We ran DFT-LDA on InAl3P2As2 [Amm2] and found that its V/N is 22 Å3/atom. We ran HISS on AgAl [P-6m2, no. 187] (1/1 SL) and found that its V/N is 17 Å3/atom. When AgAl (R-3m) is measured, the volume is 17.18 Å³/atom (diffraction). We ran r²SCAN+rVV10 on P6Pu2Sr3U [C2/m, no. 12] and found that its V/N is 26 Å3/atom. When Pd4Ti [I4/m, no. 87] is calculated with DFT (r2SCAN), the V/N is 15 Å3/atom.